DFT results

compound	symmetry	case	lab value	method	calculated band gap [eV]
C<sub>16</sub>H<sub>17</sub>CuNO<sub>4</sub>S	P-1	-	-	r2SCAN+rVV10	1.44
orthorhombic CaO<sub>3</sub>Ti	Pnma	-	band gap 3.62 eV	HSE	3.95
Al<sub>2</sub>GaTe<sub>3</sub>	C2/m	-	-	HSE06+D3(BJ)	1.82
CsKNa<sub>2</sub>Te<sub>2</sub>(10-10) surface	P-3m1	film thickness 4.6 Å	-	HSE	1.59
Ba<sub>4</sub>HfO<sub>12</sub>Ti<sub>3</sub>	I4mm	-	-	r2SCAN+rVV10	2.51
Au<sub>2</sub>Mn	C2/m	-	-	BEEF-vdW	0.00
AgCd<sub>2</sub>GaSe<sub>4</sub>	Pm	-	AgCd2GaSe4 (Pmn21): band gap 1.7 eV (293 K, optical absorption edge)	HSE	0.00
Mg<sub>2</sub>O<sub>8</sub>V<sub>3</sub>	P6<sub>3</sub>mc	-	-	r2SCAN+U	0.92